DFT results

As measured, NaLuS2 (R-3m) has a volume of 21.69 Å³/atom (300 K, diffraction). According to r2SCAN meta-GGA, rhombohedral sodium lutetium sulfide in R-3m has a volume of 22 Å³ per atom.